Simulation summary

Ti6AlC4 (space group Cmcm); r²SCAN; C11 393 GPa; C12 109 GPa; C13 103 GPa; C22 368 GPa; C23 98.1 GPa; C33 338 GPa
FeMn2CoAl2 (space group I4/mmm); BLYP (remark: doubtful: it includes the strain energy of another functional's geometry); formation enthalpy -0.18 eV/atom
Ti2O3 (space group C2/c), u: 7.0, double counting: following, bands: r2scan, kelvin: 600; r²SCAN+DMFT at 600 K with U = 7 eV; proportion of states on the magnetic ions at the poorer edge of the DMFT band gap, defined as 0 if the gap is absent or set by a broad band 0.00 %
La2O3 (space group R-3c); PET-OMAD-S (machine-learned potential); average volume per atom 18.0 Å³/atom [lab value: La2O3 (Ia-3): volume = 18.62 Å³/atom (diffraction)]
CaNpVO6 (space group P2_1/c); r²SCAN+U; Np 6d orbital occupancy per atom 1.5; centre of gravity of the occupied Np 6d states with respect to the top of the valence band -4.01 eV; Np 5f orbital occupancy per atom 3.7; centre of gravity of the occupied Np 5f states with respect to the top of the valence band -1.17 eV; V 3d orbital occupancy per atom 2.9; centre of gravity of the occupied V 3d states with respect to the top of the valence band -4.27 eV
VPd3Pt4 (space group C2/m); r²SCAN; PDOS(E_F) of vanadium 3d orbitals per eV per atom of V 1.07; PDOS(E_F) of palladium 4d orbitals per eV per atom of Pd 0.70; PDOS(E_F) of platinum 5d orbitals per eV per atom of Pt 0.71
Nd2MoTe4O14 (space group P-1); r²SCAN; average volume per atom 16.1 Å³/atom [lab value: volume = 15.83 Å³/atom (293 K, diffraction)]
α-Al2O3 (space group R-3c), La on Al's site next to a vacancy of O; HSE06 (remark: another spin is within 0.1 eV); total magnetization for charge state q = -2 0 μ_B
AgAl5 (space group P4/mmm), Sn_Al defect (site 1 of 3), sublattice concentration 1/20; r²SCAN+SOC (remark: doubtful); electronic density of states near the Fermi level (within about 0.4 eV) 0.329 states/eV per atom
monoclinic Gd2W3O12; r²SCAN (remark: the magnetic order is undecided); largest atomic magnetic moment 6.88 μ_B; J_s 0.69 T; magnetic energy difference ΔE = E_other − E_FM (lowest-energy other order) 0.0 meV per magnetic atom
CaTeF6 (space group C2/m); HSE06+BSE; lowest direct exciton binding energy 1.937 eV; lowest bright exciton energy 3.807 eV; n(589 nm) with excitonic effects 1.694
K2MoO2S2 (space group C2/c); r²SCAN+rVV10; Mo NQCC (absolute value) 2.17 MHz; highest pure quadrupole resonance frequency of molybdenum 0.578 MHz; EFG tensor eigenvalue V_zz for O -1.73 ×10²¹ V/m²; O quadrupolar asymmetry parameter η_Q 0.04; O NQCC (absolute value) 1.07 MHz; highest pure quadrupole resonance frequency of oxygen 0.321 MHz
TmNpO4 (space group R-3m); r²SCAN (remark: 4f levels left out); E_hull 0.0 meV per atom; density 10.53 g/cm³; net moment of the non-4f electrons 2 μB per formula unit
Au3InSb2 (space group Cmcm); r²SCAN; calculated electronic band gap 0.00 eV
Nb2CuGe (space group P4/mmm); PBEsol; lowest zone-center optical phonon frequency (negative if imaginary) 123.3 cm⁻¹
Na2U2SiO8F2 (space group I4_1/amd); r²SCAN; bulk modulus K 78 GPa
NiFe2(PO4)2 (space group P21/c); r²SCAN+U shifted to the HSE06 gap; long-wavelength index of refraction 1.75; optical dielectric constant 3.05; refractive index n (λ = 589 nm) 1.77; double refraction at long wavelengths 0.056; Δn(589 nm) 0.060; Abbe number V_d 45
ZrNb2ReS8 (space group P3m1); rVV10; average volume per atom 20.4 Å³/atom
BaAgAsS4 (space group I-4); r²SCAN+rVV10 shifted to the HSE06 gap; n_o(589 nm) 2.53; n (E ∥ c, λ = 589 nm) 2.27
Gd4Po3S4 (space group C2/m); r²SCAN+rVV10; E_hull 0.0 meV per atom; cohesive energy (E_coh) 5.21 eV/atom; density 7.20 g/cm³; formation energy per atom including spin-orbit coupling -1.821 eV/atom
ZnScRhO4 (space group Imma), calculated at 600 K; r²SCAN; a-axis κ_ph within one 100 nm crystallite 7.6 W m⁻¹ K⁻¹; intragrain lattice thermal conductivity along b for a grain size of 100 nm 7.5 W m⁻¹ K⁻¹; lattice thermal conductivity κ_L of an individual 100 nm crystallite along the c axis 5.2 W m⁻¹ K⁻¹
LaGe3 (space group Cmcm); r²SCAN; PDOS(E_F) of lanthanum 5d orbitals per eV per atom of La 0.40; PDOS(E_F) of lanthanum 4f orbitals per eV per atom of La 0.059; PDOS(E_F) of germanium 4s orbitals per eV per atom of Ge 0.022; PDOS(E_F) of germanium 4p orbitals per eV per atom of Ge 0.25
Hf3SiN (space group Cmcm), (100) slab, Hf3SiN termination above Hf3SiN; r²SCAN; surface energy 2.57 J/m2
Ga3AsSe3 (space group Cm), holes; HSE06 with spin–orbit coupling; Seebeck coefficient S at room temperature and doping concentration 1e+18 cm⁻³ 587 uV/K; Seebeck coefficient S at room temperature and doping concentration 1e+19 cm⁻³ 389 uV/K; Seebeck coefficient S at room temperature and doping concentration 1e+20 cm⁻³ 194 uV/K; Seebeck coefficient S at room temperature and doping concentration 1e+21 cm⁻³ 33 uV/K